Computed values

Crystal, Space group, Case, Functional, Result, observed
Lu2MnPt2, Immm, -, "r2SCAN, harmonic", r2SCAN ratio of the top to the bottom of the first phonon gap (1 if gapless) 1.13; zero-point energy (ZPE) calculated with r2SCAN 21.3 meV per atom; r2SCAN vibrational entropy at 298 K 212.5 J/(mol K), -
Zr3Ni3Sb4, I-43d, element: Sb, "r2SCAN+rVV10, harmonic", r2SCAN ratio of the top to the bottom of the first phonon gap (1 if gapless) 1.12; zero-point energy (ZPE) calculated with r2SCAN 30.0 meV per atom; r2SCAN vibrational entropy at 298 K 336 J/(mol K); r2SCAN Sb-projected mean phonon frequency ⟨ω⟩ 145 1/cm; average force constant of the Sb atoms from the r2SCAN meta-GGA 170 N/m; RMS displacement of Sb along one axis at 0 K (r2SCAN) 0.0332 angstrom, -
NaLiCl2, P4/mmm, -, "r2SCAN+rVV10, harmonic", r2SCAN ratio of the top to the bottom of the first phonon gap (1 if gapless) 1; zero-point energy (ZPE) calculated with r2SCAN 30.3 meV per atom; r2SCAN vibrational entropy at 298 K 137.2 J/(mol K), -
ScNiSi3, Cmmm, element: Ni, "r2SCAN, harmonic", r2SCAN ratio of the top to the bottom of the first phonon gap (1 if gapless) 1.03; zero-point energy (ZPE) calculated with r2SCAN 50.1 meV per atom; r2SCAN vibrational entropy at 298 K 114.5 J/(mol K); r2SCAN Ni-projected mean phonon frequency ⟨ω⟩ 237 1/cm; average force constant of the Ni atoms from the r2SCAN meta-GGA 236 N/m; RMS displacement of Ni along one axis at 0 K (r2SCAN) 0.0385 angstrom, -
KLaTe2, P-3m1, element: K, "r2SCAN+rVV10, harmonic", "r2SCAN ratio of the top to the bottom of the first phonon gap (1 if gapless) 1; zero-point energy (ZPE) calculated with r2SCAN 17.5 meV per atom; r2SCAN vibrational entropy at 298 K 186.4 J/(mol K); constant-volume heat capacity at 298 K (r2SCAN, harmonic approximation) 98.0 J/(mol K); r2SCAN K-projected mean phonon frequency ⟨ω⟩ 103 1/cm; RMS displacement of K along one axis at 298 K (r2SCAN+rVV10) 0.155 angstrom", -
Li2ZnMo2N4, R-3m, -, "r2SCAN, harmonic", r2SCAN ratio of the top to the bottom of the first phonon gap (1 if gapless) 1.06; zero-point energy (ZPE) calculated with r2SCAN 82.5 meV per atom; r2SCAN vibrational entropy at 298 K 125.1 J/(mol K), -
LiF (lithium fluoride), -, -, "r2SCAN, harmonic", "r2SCAN ratio of the top to the bottom of the first phonon gap (1 if gapless) 1; zero-point energy (ZPE) calculated with r2SCAN 62.5 meV per atom; r2SCAN vibrational entropy at 298 K 34.2 J/(mol K); constant-volume heat capacity at 298 K (r2SCAN, harmonic approximation) 39.8 J/(mol K)", "standard entropy = 35.9 J/(mol K) (cubic, 298 K), heat capacity = 41.9 J/(mol K) (rock-salt, 298 K)"
GaAlCl6, P312, -, "r2SCAN+rVV10, harmonic", r2SCAN ratio of the top to the bottom of the first phonon gap (1 if gapless) 1.13; zero-point energy (ZPE) calculated with r2SCAN 39.3 meV per atom; r2SCAN vibrational entropy at 298 K 232.8 J/(mol K), -
GaSe (gallium selenide), C2/m, -, "r2SCAN+rVV10, harmonic", r2SCAN ratio of the top to the bottom of the first phonon gap (1 if gapless) 1.1; zero-point energy (ZPE) calculated with r2SCAN 30.1 meV per atom; r2SCAN vibrational entropy at 298 K 71.0 J/(mol K), "GaSe (P-6m2): standard entropy = 71.7 J/(mol K) (298 K, low-temperature calorimetry)"
Li4NbSe2Cl3, R3m, -, "r2SCAN+rVV10, harmonic", r2SCAN ratio of the top to the bottom of the first phonon gap (1 if gapless) 1; zero-point energy (ZPE) calculated with r2SCAN 38.5 meV per atom; r2SCAN vibrational entropy at 298 K 279 J/(mol K), -
TlYTe2, R3m, element: Tl, "r2SCAN+rVV10, harmonic", "r2SCAN ratio of the top to the bottom of the first phonon gap (1 if gapless) 1; zero-point energy (ZPE) calculated with r2SCAN 16.5 meV per atom; r2SCAN vibrational entropy at 298 K 199.2 J/(mol K); constant-volume heat capacity at 298 K (r2SCAN, harmonic approximation) 98.0 J/(mol K); r2SCAN Tl-projected mean phonon frequency ⟨ω⟩ 41 1/cm; RMS displacement of Tl along one axis at 298 K (r2SCAN+rVV10) 0.160 angstrom", -
Fr2PdBr4, P4/mmm, -, "r2SCAN+rVV10, harmonic", r2SCAN ratio of the top to the bottom of the first phonon gap (1 if gapless) 1.41; zero-point energy (ZPE) calculated with r2SCAN 17.1 meV per atom; r2SCAN vibrational entropy at 298 K 362.6 J/(mol K), -
NdTiNbO6, P21/c, -, "r2SCAN, harmonic", r2SCAN ratio of the top to the bottom of the first phonon gap (1 if gapless) 1.03; zero-point energy (ZPE) calculated with r2SCAN 67.8 meV per atom; r2SCAN vibrational entropy at 298 K 165.6 J/(mol K), -
NaSn2(AsO4)3, R-3, element: Sn, "r2SCAN+rVV10, harmonic", r2SCAN ratio of the top to the bottom of the first phonon gap (1 if gapless) 1.09; zero-point energy (ZPE) calculated with r2SCAN 74.1 meV per atom; r2SCAN vibrational entropy at 298 K 374 J/(mol K); r2SCAN Sn-projected mean phonon frequency ⟨ω⟩ 213 1/cm; average force constant of the Sn atoms from the r2SCAN meta-GGA 454 N/m; RMS displacement of Sn along one axis at 0 K (r2SCAN) 0.0325 angstrom, -
Rb2CuInCl6, Fm-3m, -, "r2SCAN+rVV10, harmonic", r2SCAN ratio of the top to the bottom of the first phonon gap (1 if gapless) 1.06; zero-point energy (ZPE) calculated with r2SCAN 22.1 meV per atom; r2SCAN vibrational entropy at 298 K 434 J/(mol K), -
RhO(OH) (rhodium oxyhydroxide), Pmn2_1, -, "r2SCAN+rVV10, harmonic", "r2SCAN ratio of the top to the bottom of the first phonon gap (1 if gapless) 1.05; zero-point energy (ZPE) calculated with r2SCAN 129.4 meV per atom; r2SCAN vibrational entropy at 298 K 42.8 J/(mol K); constant-volume heat capacity at 298 K (r2SCAN, harmonic approximation) 53.2 J/(mol K)", -